Simulation summary

crystal & symmetry & theory & Θ_D [K] & experiment \\
\hline
YNiSi3 & Cmmm, No. 65 & HSE06 & 586 & Debye temperature = 466 K (orthorhombic Cmmm, single crystal, calorimetric, thermal relaxation calorimetry) \\
D019 Mg0.75Cd0.25 & - & r2SCAN0 & 316 & Debye temperature = 290 K (measured at about half the Debye temperature) \\
rhombohedral S & R-3 & r2SCAN0 & 165 & S (α, orthorhombic, Fddd): Debye temperature = 527 K (298 K) \\
rhombohedral nickel subsulphide & - & HSEsol & 467 & - \\